Computed values

LaNiSn3 [I4mm] (NSP calculation) was studied in r²SCAN, where its E_f equals -0.53 eV atom⁻¹. Within r2SCAN+rVV10, GaSe [C2/m] is found to have a density of 4.80 g/cm3, a formation energy with respect to competing phases of 84 meV atom⁻¹ and a cohesive energy of the solid of 3.45 eV atom⁻¹. Experimentally, GaSe (phase not stated) has a density of 5.03 g/cm³ (298 K). iron(II) oxide [Immm] was studied in r2SCAN+U+rVV10, where its computed Eg^dir equals 2.01 eV. Within GGA-PBE, Sc3PbO [Pm-3m] is found to have a density of 6.58 g/cm3, a cohesive energy of the solid of 5.05 eV atom⁻¹ and a Fermi-level density of states of 1.11 per eV per atom. Ca2MoWO8 [I-4] was studied in r²SCAN (remark: doubtful: it includes the strain energy of another functional's geometry), where its ΔE_mix vs. I41/a CaMoO4 and I41/a CaWO4 equals 0.131 meV atom⁻¹. Within r2SCAN+rVV10, RbAgHfTe3 [P2_1/m] is found to have an average volume per atom of 31.8 Å^3/atom. Measurements on it find a volume of 31.51 Å³/atom (diffraction). TbPd2P2 [P4/nmm] was studied in r²SCAN, where its E_f equals -0.97 eV atom⁻¹. MgGeO2 [R-3m] was studied in PW91, where its computed band gap Eg equals 1.02 eV. Within r2SCAN+U, CsVF3 [P6_3/mmc] is found to have a density of 4.35 g/cm3. Within PBEsol with the coupling to phonons, β-niobium monohydride is found to have an electronic specific heat coefficient γ of 1.65 mJ/(mol K²). ZnO [F-43m] was studied in WC, where its average electron effective mass equals 0.12 m_e. Experiment gives ZnO (phase not stated) an electron mass of 0.24 m_e (single crystal, bare mass, above LO phonon frequency, Faraday effect). InBr [Fm-3m] was studied in GGA-PBE, where its density equals 4.29 g/cm3, its formation energy with respect to competing phases equals 14 meV atom⁻¹ and its cohesive energy of the solid equals 2.52 eV atom⁻¹. Experimentally, InBr (orthorhombic, Cmcm) has a density of 4.96 g/cm³ (298 K). Within r2SCAN+D3(BJ), a two-dimensional (2D) nanosheet of hexagonal gallium telluride (layer number N = 1) is found to have a cleavage energy Ecl of 0.24 J/m². Within r²SCAN, LiAu3Bi2 [R-3m] is found to have a density of 13.34 g/cm3, a formation energy with respect to competing phases of 102 meV atom⁻¹, a cohesive energy of the solid of 2.88 eV atom⁻¹ and a Fermi-level density of states of 0.27 per eV per atom. FeAl [Pm-3m] (-1.2% biaxial strain in the (001) plane) was studied in CHGNet 0.3.0 (machine-learned potential), where its frequency of the lowest Γ-point optical mode (negative values denote imaginary frequencies) equals 242.0 cm⁻¹. Within r²SCAN, Ni3Hf2S2 [R-3m] is found to have a frequency of the lowest Γ-point optical mode (negative values denote imaginary frequencies) of -58.08 cm⁻¹.